DFT results

In experiments on BaTiO3 (P4mm), the band gap is 3.3 eV (n-type). At the PBE0 level, rhombohedral barium titanate (uniaxially strained by -3% along [0001]) shows a calculated bandgap energy of 4.27 eV.

According to hybrid DFT (HSE06), SrB2S4 (space group I422, tetragonal) has a calculated bandgap energy of 3.54 eV.

According to DFT (r2SCAN), Pt3B12S8 (space group R-3m, rhombohedral) has a calculated bandgap energy of 0.05 eV.

At the DFT-LDA level, NbAl (space group I4_1/amd, tetragonal) shows a calculated bandgap energy of 0.00 eV.

In the lab, ZrTe5 (Cmcm) shows a band gap of 0.04 eV (255 K, ARPES). At the r²SCAN+D4 level, zirconium pentatelluride (ZrTe5) (space group Cmcm, orthorhombic) shows a calculated bandgap energy of 0.00 eV.

According to DFT (r2SCAN), Rb2O3(ClO4) (space group Imm2, orthorhombic) has a calculated bandgap energy of 1.73 eV.

At the hybrid DFT (HSE06) level, SrCuF4 (space group I4/mcm, tetragonal) shows a calculated bandgap energy of 5.56 eV.

According to r²SCAN+rVV10, Eu4Bi2O (space group I4/mmm) has a calculated bandgap energy of 0.00 eV.

In experiments on Na2Nb4O11 (C2/c), the band gap is 3.6 eV (powder). According to r²SCANh, Na2Nb4O11 (space group P1) has a calculated bandgap energy of 4.01 eV.

At the HSE03 level, an ultrathin sheet of Sc2SeTe2 (bilayer, parallel stacking, Te over Sc) shows a calculated bandgap energy of 0.98 eV.

At the r²SCAN+rVV10 level, LaIr2Al2B (space group P4/mmm, tetragonal) shows a calculated bandgap energy of 0.00 eV.

At the hybrid DFT (HSE06) level, NaTlSe3 (space group Cmc2_1, orthorhombic) shows a calculated bandgap energy of 0.75 eV.